First-principles data

When Sr2CuFeO3Se (P4/nmm) is calculated with PBEsol+DMFT, the largest lasting moment of a d shell in the paramagnet is 4.635 μB and the largest instantaneous moment of a d shell is 4.669 μB.
We ran r²SCAN + SOC on hole carriers in YAgF4 (P4/mmm, No. 123) (remark: The holes are so heavy that they may hop rather than move in bands, which the calculation assumes) and found that its Seebeck coefficient at 300 K (doping 1e+18 per cm³) is 861 μV/K, its Seebeck coefficient at 300 K (doping 1e+19 per cm³) is 663 μV/K, its Seebeck coefficient at 300 K (doping 1e+20 per cm³) is 464 μV/K and its Seebeck coefficient at 300 K (doping 1e+21 per cm³) is 263 μV/K.
When the ZrWN2(2 1 0) surface (P4/mmm, No. 123) is calculated with r2SCAN meta-GGA (remark: perhaps lowered by a distortion), the surface energy is 0.89 J/m2.
When Sc6Ge2SiTe3 (C2/m, No. 12) is calculated with r2SCAN meta-GGA, the mean interband ε2 from 800 to 2500 nm is 14.
We ran r²SCAN+rVV10 on BaAgSb (P-6m2, No. 187) and found that its electrons per atom (filled shells, Ba 5p) is 6.0, its band centre from the valence band top (filled shells, Ba 5p) is -14.18 eV, its electrons per atom (filled shells, Ag 4d) is 9.9, its band centre from the valence band top (filled shells, Ag 4d) is -5.29 eV, its electrons per atom (filled shells, Sb 5s) is 1.7 and its band centre from the valence band top (filled shells, Sb 5s) is -9.48 eV.
When Ti3Ir2In3 (P-62m, No. 189) is calculated with HISS, the computed band gap is 0.00 eV.
When Sr2CuO3 (Immm, No. 71) is calculated with HSE06 hybrid DFT, the density of states within about 0.2 eV of the Fermi level is 0.087 states/eV per atom.
We ran r²SCAN+rVV10 on Al2S3 (Cmc2_1, No. 36) and found that its electron mass (along c) is 0.42 m_e, its electron mass (along a) is 0.66 m_e and its electron mass (along b) is 0.78 m_e.
When a two-dimensional (2D) nanosheet of GaSF (Pnnm, No. 58) (3 layers) is calculated with r²SCAN+D3(BJ), the cleavage energy is 0.42 J/m2.
We ran r²SCAN with HSE06 band edges on a Cu antisite on the Ta site in ordered Cu3Ta0.5Nb0.5Se4 (F-43m, No. 216) (in the growth that favours it most) and found that its formation energy with Fermi level at valence band top (charge -1) is 2.22 eV, its formation energy with Fermi level at valence band top (charge -2) is 4.22 eV and its formation energy with Fermi level at valence band top (charge -3) is 6.99 eV.
When a Nb antisite on the Cu site in Cu6NbVTe8 (P-42m, No. 111) (site 2e at 0.5 0 0) is calculated with r²SCAN+rVV10 with HSE06 band edges (remark: further charges may be stable), the transition level above valence band (+1/0) is 0.55 eV, the transition level below conduction band (+1/0) is 0.81 eV, the transition level above valence band (0/-1) is 1.16 eV and the transition level below conduction band (0/-1) is 0.19 eV.
We ran HSE06 hybrid DFT on KBe2MoF8 (R-3, No. 148) and found that its computed band gap is 4.60 eV.
When Au2Mo2O7 (P-1) is calculated with PBE0-1/3, the volume is 16.4 Å³/atom.
When Ca4CuAgN2 (Amm2, No. 38) is calculated with r2SCAN meta-GGA, the plasma frequency is 2.07 eV, the rms Fermi velocity is 5.21 ×10⁵ m/s, the resistivity times mean free path is 65.9 ×10⁻¹⁶ Ω m², the lowest plasma frequency is 0.39 eV, the highest plasma frequency is 2.88 eV and the resistivity times mean free path along best axis is 34.5 ×10⁻¹⁶ Ω m².
When a Ge atom occupying an As lattice site in RhAs2 (P2_1/c, No. 14) (site 4e at 0.16 0.13 0.82, in the growth that favours it most) is calculated with r²SCAN with HSE06 band edges, the formation energy with Fermi level at valence band top (charge 0) is 0.50 eV and the formation energy with Fermi level at valence band top (charge -1) is 0.50 eV.
When SrGe2 (P63mc) is calculated with r2SCAN meta-GGA, the interband ε2 (3 eV) is 27 and the interband ε2 (5 eV) is 9.5.
We ran the RPA on a reaction (on r²SCAN's orbitals) on Hf2InN (P6_3/mmc, No. 194) (reaction: release_N2) and found that its energy to give off N2 by the RPA is 7.35 eV per molecule.
When BaNiSb2 (Cmcm, No. 63) is calculated with r²SCAN+rVV10, the electrons per atom (filled shells, Ba 5p) is 6.0, the band centre from the Fermi level (filled shells, Ba 5p) is -13.66 eV, the electrons per atom (filled shells, Ni 3d) is 9.0, the band centre from the Fermi level (filled shells, Ni 3d) is -1.84 eV, the electrons per atom (filled shells, Sb 5s) is 1.8 and the band centre from the Fermi level (filled shells, Sb 5s) is -9.51 eV.
When inverse Heusler Fe2CoGe is calculated with HSE06 hybrid DFT, the net moment is 1.79 μB/atom. Experiment gives Fe2CoGe (F-43m) a saturation moment per atom of 1.35 μB (polycrystal, 5 K, SQUID magnetometry at 5 T).
When Ti6RhPd5 (Immm, No. 71) is calculated with r2SCAN meta-GGA, the plasma frequency is 4.19 eV, the rms Fermi velocity is 3.60 ×10⁵ m/s, the resistivity times mean free path is 10.9 ×10⁻¹⁶ Ω m², the lowest plasma frequency is 3.97 eV, the highest plasma frequency is 4.34 eV and the resistivity times mean free path along best axis is 10.1 ×10⁻¹⁶ Ω m².
We ran r2SCAN meta-GGA on Sr2IrIn8 (P4/mmm, No. 123) and found that its electrons per atom (filled shells, Ir 5d) is 8.2, its band centre from the Fermi level (filled shells, Ir 5d) is -2.42 eV, its electrons per atom (filled shells, In 5s) is 1.3, its band centre from the Fermi level (filled shells, In 5s) is -5.23 eV, its electrons per atom (filled shells, In 5p) is 2.1 and its band centre from the Fermi level (filled shells, In 5p) is -2.68 eV.
We ran r2SCAN meta-GGA on Ac2H2TeSe (P-3m1, No. 164) and found that its electron mass (in the ab plane) is 0.30 m_e and its electron mass (along c) is 0.48 m_e.
When SrCa6O(PO4)4 (R-3m, No. 166) is calculated with r2SCAN meta-GGA, the field gradient Vzz (Sr) is 6.91 ×10²¹ V/m², the field gradient's asymmetry (Sr) is 0.00, the quadrupole coupling size (Sr) is 51.0 MHz, the highest NQR line (Sr) is 8.50 MHz, the field gradient Vzz (Ca) is 2.61 ×10²¹ V/m² and the field gradient's asymmetry (Ca) is 0.50.
When MoP2 (C2/m, No. 12) (+3% biaxial strain in the (001) plane) is calculated with TASK, the density of states within about 0.2 eV of the Fermi level is 0.284 states/eV per atom.